According to r²SCAN with spin–orbit coupling, electrons as charge carriers in LaCuSe₂ [#14] has a highest power factor over relaxation time (300 K) of 5.5 ×10¹⁰ W/(m K² s), a highest power factor over relaxation time (600 K) of 16 ×10¹⁰ W/(m K² s) and a highest power factor over relaxation time (900 K) of 25 ×10¹⁰ W/(m K² s). At the r²SCAN+rVV10 level, Cs₄InSbCl₁₂ [#123] shows an energy above hull of 0.0 meV/atom, a cohesive energy of 3.14 eV/atom, a density of 3.65 g/cm³ and a formation energy with spin-orbit coupling of -1.793 eV/atom. According to hybrid DFT (HSE06), Sb on Ge's site in amorphous GeO2 (remark: this method missed its lab check; a learned potential made the glass) has a standard deviation over sites of the vertical level above valence band (charge +1 to 0) of 0.18 eV, a standard deviation over sites of the vertical level above valence band (charge 0 to +1) of 0.34 eV, a standard deviation over sites of the vertical level above valence band (charge 0 to -1) of 0.13 eV and a standard deviation over sites of the vertical level above valence band (charge -1 to 0) of 0.43 eV. According to WC, Hf3AlN2 [Immm] has a density of states within about 0.2 eV of the Fermi level of 0.295 states/eV per atom. According to PET-OMat-S (machine-learned potential), ZrMo₂C [#194] has a lowest optical phonon at the zone centre (negative if imaginary) of 21.78 cm⁻¹. According to DFT (r2SCAN), ZrRuC [#189] has a quadrupole coupling size (Ru) of 17.6 MHz and a highest NQR line (Ru) of 4.99 MHz. According to HSE06 with spin–orbit coupling, p-type carriers in Ca₃MoO₆ [#14] (remark: The holes are so heavy that they may hop rather than move in bands, which the calculation assumes) has a Seebeck coefficient at 900 K (doping 1e+18 per cm³) of 860 μV/K, a Seebeck coefficient at 900 K (doping 1e+19 per cm³) of 662 μV/K, a Seebeck coefficient at 900 K (doping 1e+20 per cm³) of 464 μV/K and a Seebeck coefficient at 900 K (doping 1e+21 per cm³) of 264 μV/K. At the DFT (r2SCAN) level, Sr₂Au₉Zn₃ [#21] shows a field gradient Vzz (Sr) of -0.34 ×10²¹ V/m², a field gradient's asymmetry (Sr) of 0.30, a quadrupole coupling size (Sr) of 2.53 MHz and a highest NQR line (Sr) of 0.419 MHz. At the PBE0 level, α-Cd3P2 [P42/nmc] shows a formation energy of -0.14 eV per atom. In experiments on it, the formation enthalpy is -100.9 kJ/mol (298 K). According to DFT (r2SCAN), Nb (niobium) [#229] (-1.6% biaxial strain in the (110) plane) has a volume of 17.9 Å³ per atom. Measurements on unstrained Nb (Im-3m) find a volume of 17.98 Å³/atom (diffraction). At the r²SCAN shifted to the HSE06 gap level, Sr₂InRuO₆ [#12] shows a refractive index at 589 nm (at 9° from a) of 2.39, a refractive index at 589 nm (at 48° from b) of 2.40 and a refractive index at 589 nm (at 42° from b) of 2.43. According to Boltzmann equation in r²SCAN, with O's mass set to 48, CdZn2O3 [Cc] (temperature: 300, mass of: O, mass: 48.0) has a mean lattice thermal conductivity at 300 K by the Boltzmann equation in r2SCAN, with one element's mass changed of 7.86 W/(m K), a lattice thermal conductivity in its best direction at 300 K by the Boltzmann equation in r2SCAN, with one element's mass changed of 8.48 W/(m K), a lattice thermal conductivity in its worst direction at 300 K by the Boltzmann equation in r2SCAN, with one element's mass changed of 7.09 W/(m K), a ratio of the best direction's lattice thermal conductivity to the worst's at 300 K by the Boltzmann equation in r2SCAN, with one element's mass changed of 1.20, a mean lattice thermal conductivity with one isotope of each element at 300 K by the Boltzmann equation in r2SCAN, with one element's mass changed of 8.00 W/(m K) and a mean width of the phonons, as a share of their frequency, at 300 K by the Boltzmann equation in r2SCAN, with one element's mass changed of 1.31 %. According to DFT (r2SCAN), Sr₂Mn₂CuAs₂O₂ [#119] has a largest atomic moment of 3.90 μB, a magnetisation of 0.01 T, a size of the spin polarisation at Fermi level of 44 % and a lead of parallel spins over the best other order of -68 meV per magnetic atom. Measurements on Sr2Mn2CuAs2O2 (alloy, I4/mmm) find an ordered moment of 3.89 μB (for Mn, 4 K, neutron powder diffraction). At the DFT (r2SCAN) level, a (013)-oriented Sr₃Ga₄ surface [#71] (a half-occupied layer of Sr termination above Ga) shows a surface energy of 0.83 J/m². According to DFT (r2SCAN), beta-Y₂NCl₃ (-1.2% uniaxial strain along [010]) has a lattice constant a of 15.88 Å, a lattice constant b of 3.780 Å, a lattice constant c of 10.57 Å, a density of 3.618 g/cm³, a mean distance to the nearest neighbour of 2.499 Å and a shortest distance from N to its first shell of neighbours of 2.235 Å. At the DFT (r2SCAN) level, a (110)-oriented Mg₂RhZn surface [#63] (a half-occupied layer of Zn termination above Mg) shows a surface energy of 1.37 J/m². According to DFT (r2SCAN), GeAs₄S₈ [#216] (remark: elastically unstable) has an elastic constant (C11) of 9.4 GPa, an elastic constant (C12) of 61.9 GPa and an elastic constant (C44) of 11.3 GPa. At the DFT (r2SCAN) level, Ti₂PdIn [#123] shows a reflectance (450 nm) of 52 %, a reflectance (550 nm) of 49 %, a reflectance (633 nm) of 53 % and a reflectance (650 nm) of 54 %. According to HSE12s, a (110) film of Tl5BiTe4 (about 9 Å thick (on the ordered crystal's own axes), with Rb for the outermost Tl) has an electron affinity of 2.69 eV. According to r²SCAN, with HSE06's ε∞, Sr2Ru3O8 [C2/m] has a static dielectric constant of 12.4. At the DFT (r2SCAN) level, ScTi₅In₆ [#71] shows an electrons per atom (filled shells, In 5p) of 2.5 and a band centre from the Fermi level (filled shells, In 5p) of -3.15 eV. According to hybrid DFT (HSE06), BaDy2CoO5 [Pnma] (remark: 4f levels left out) has a calculated band gap of 3.85 eV. At the hybrid DFT (HSE06) level, IrNi₄Zn₅ [#123] (remark: doubtful: it includes the strain energy of another functional's geometry) shows a formation energy of -0.25 eV per atom. According to r²SCAN+rVV10 shifted to the HSE06 gap, Rb2PbCl2F4 [I4/mmm] has a refractive index at long wavelengths of 1.53, an electronic permittivity of 2.35, a refractive index at 589 nm of 1.56, a birefringence at long wavelengths of 0.110, a birefringence at 589 nm of 0.128 and a Abbe number of 34.